{"formula": "TiMoIr6 intermetallic", "sg": "P4/mmm", "xc": "r2SCAN", "bulk modulus K [GPa]": 342}
{"formula": "Ni2Pd2TiZrHfAs4", "sg": "Pm", "xc": "PET-OMat-S (machine-learned potential)", "bulk modulus K [GPa]": 128}
{"formula": "vanadium oxide (V8O)", "sg": "I4/mmm", "xc": "r2SCAN", "bulk modulus K [GPa]": 216}
{"formula": "La2Mg4AgAu intermetallic", "sg": "Amm2", "xc": "r2SCAN", "bulk modulus K [GPa]": 52}
{"formula": "Ba4Ge3S9Cl2", "sg": "P6_3", "xc": "r2SCAN+rVV10", "bulk modulus K [GPa]": 29}
{"formula": "NaCl-type TlI", "measured": "TlI (Cmcm): bulk modulus = 17.1 GPa", "xc": "r2SCAN", "bulk modulus K [GPa]": 16}
{"formula": "lanthanum titanium nitride (LaTiN2)", "sg": "Pnma", "xc": "PBEsol", "bulk modulus K [GPa]": 177}
{"formula": "copper zinc nickel telluride (Cu2ZnNiTe4)", "sg": "I-42m", "xc": "r2SCAN+rVV10", "bulk modulus K [GPa]": 58}
{"formula": "Ta5WV4 intermetallic", "sg": "P4/mmm", "xc": "PBEsol", "bulk modulus K [GPa]": 212}
{"formula": "C5H7BrO2", "sg": "P2_12_12_1", "xc": "r2SCAN+rVV10", "bulk modulus K [GPa]": 12}
{"formula": "praseodymium phosphide (PrP)", "sg": "Fm-3m", "measured": "bulk modulus = 74 GPa (powder, high-pressure synchrotron X-ray diffraction)", "xc": "r2SCAN+rVV10", "bulk modulus K [GPa]": 82}
{"formula": "LaZnSbO", "sg": "R-3m", "xc": "r2SCAN", "bulk modulus K [GPa]": 71}
{"formula": "AuPb3 intermetallic", "sg": "I-42m", "xc": "PBEsol", "bulk modulus K [GPa]": 59}
{"formula": "CrGeTe3", "sg": "R-3", "measured": "bulk modulus = 48 GPa (298 K, Birch-Murnaghan fit with pressure derivative 4, high-pressure XRD)", "xc": "r2SCAN+rVV10", "bulk modulus K [GPa]": 30}
{"formula": "LaSc3(BO3)4", "sg": "C2/c", "xc": "r2SCAN", "bulk modulus K [GPa]": 154}
{"formula": "Zr2NbC2", "sg": "C2/m", "xc": "r2SCAN", "bulk modulus K [GPa]": 183}